Cd2PbO4 (Fd-3m); DFT (LDA); volume 14.2 Å³/atom
BeB2Se4 (P4_2/m); r2SCAN, of the electrons alone; refractive index 1.916; birefringence 0.292
WIrGe2 (Fm-3m); DFT-PBE; formation energy 0.25 eV/atom
CsAuSe3 (C2/c); r2SCAN+rVV10; density 6.06 g/cm³; energy above competing phases 7 meV/atom; cohesive energy 3.10 eV/atom
NaCl-type CaS, -1.2% uniaxial strain along [001]; PBEsol on HSE06 bands + spin-orbit coupling; electron mobility at 300 K (mean over directions) 83.08 cm²/(V s); electron mobility at 300 K (along the stress) 78.30 cm²/(V s); electron mobility at 300 K (across the stress, on average) 85.47 cm²/(V s)
MgTe (Cmc2_1); PET-OMAD-S (machine-learned potential); shear modulus (Hill average) 11.45 GPa; Young's modulus (Hill average) 31.09 GPa; highest zone-centre vibration of the computed cell 273.5 cm⁻¹; Poisson's ratio (Hill average) 0.357; longitudinal speed of sound in a polycrystal 3.694 km/s; transverse speed of sound in a polycrystal 1.740 km/s
KCu2AsS4 (I-42m); r2SCAN, of the electrons alone, at long wavelengths; refractive index 2.777; birefringence 0.186
BAs doped to 10^18.5 cm⁻³ with beryllium, grown at 900 °C in 10^−3 bar of hydrogen with the anion chemical potential a fraction 0 of the way from the anion-poor to the anion-rich limit, and subsequently annealed at 575 °C; VASP (PBEsol); log10 of the holes per cm³ 18.42; supersaturation -0.547 eV
Ge3C (P-4m2); DFT-PBEsol; volume 16.8 Å³/atom
Gd4C2SeF2 (R-3m); DFT-r2SCAN; formation energy -2.01 eV/atom
Cr2OF5 (C2); r2SCAN+U; density 3.96 g/cm³; energy above competing phases 56 meV/atom
wurtzite InSb, started as wurtzite; DFT (LDA) (remark: doubtful: it includes the strain energy of another functional's geometry); energy relative to the zinc blende structure 13.60 meV/atom
CaTa2O6 (P4_2/mnm); DFT-PBE; density 7.14 g/cm³; energy above competing phases 64 meV/atom; cohesive energy 7.05 eV/atom
HfNbSi (P3m1); DFT-PBEsol; bulk modulus 135 GPa
BaTeO3 (P2_1/m); DFT-r2SCAN; density 5.54 g/cm³; energy above competing phases -27 meV/atom; cohesive energy 4.66 eV/atom
ZrTi2 (P6/mmm); DFT-r2SCAN; largest atomic moment 0.77 μB; magnetisation 0.00 T; size of the spin polarisation at Fermi level 0.0 %; lead of parallel spins over the best other order -16 meV per magnetic atom
AlRhF6 (R-3); DFT-r2SCAN; net magnetic moment 0.00 μB/atom
CaCN2 (R-3m); DFT (LDA); computed smallest direct gap 4.128 eV
CsCl-type ZrRu, +1.5% biaxial strain in the (001) plane; DFT-r2SCAN; density of states within about 0.2 eV of the Fermi level 0.261 states/eV per atom; Drude plasma energy (mean over directions) 4.640 eV; Drude plasma energy (in the basal plane) 4.620 eV; Drude plasma energy (along c) 4.680 eV; resistivity times mean free path, ρλ (mean over directions) 18.06 10⁻¹⁶ Ω m²; resistivity times mean free path, ρλ (in the basal plane) 18.09 10⁻¹⁶ Ω m²
AcPO4 (Cmcm); DFT-HSE06; computed band gap 7.07 eV
ZnSe, +2% uniaxial strain along [111]; DFT-PBEsol; volume 22.5 Å³/atom; vs lab value: unstrained ZnSe (F-43m): volume = 22.76 Å³/atom (diffraction)
half-Heusler LiAlSi; DFT-HSE06; computed band gap 0.71 eV
wurtzite BeO(11-20) surface, 13.5 Å film; MACE-MPA-0 (machine-learned potential); surface energy 1.49 J/m2
Sr2HfGeO6 (Fm-3m); DFT-r2SCAN; volume 12.3 Å³/atom
SrPbS2 (I4_1/amd); DFT-r2SCAN; energy above competing phases 6 meV/atom
Mg2SnSSe2 (I4mm); DFT-PBEsol; lowest optical phonon at the zone centre (negative if imaginary) -32.97 cm⁻¹
wurtzite ZnS (P63mc), -1% biaxial strain in the (11-20) plane; PET-OMat-S+D3(BJ) (machine-learned potential); energy relative to the unstrained cell 1.733 meV/atom; mean in-plane stress, positive in tension -1.376 GPa
PbSnS2 (R-3m); PET-OMAD-S (machine-learned potential); elastic constant C44 47.23 GPa; Poisson's ratio (Hill average) 0.296; longitudinal speed of sound in a polycrystal 3.675 km/s; transverse speed of sound in a polycrystal 1.980 km/s; elastic Debye temperature 226.1 K
Sr3Fe2O5Br2 (I4/mmm); r2SCAN+rVV10; density 5.16 g/cm³; energy above competing phases -23 meV/atom; cohesive energy 5.21 eV/atom
WReS4 (C2/m), freestanding sheet, 2 layers; rev-vdW-DF2; cleavage energy 0.42 J/m2
Ti2AlN (P6_3/mmc), -1% biaxial strain in the (0001) plane; AM05; density of states within about 0.2 eV of the Fermi level 0.458 states/eV per atom; energy relative to the unstrained cell 2.984 meV/atom; mean in-plane stress, positive in tension -3.638 GPa
Mg2TcO4 (Imm2); DFT-r2SCAN; formation energy -2.42 eV/atom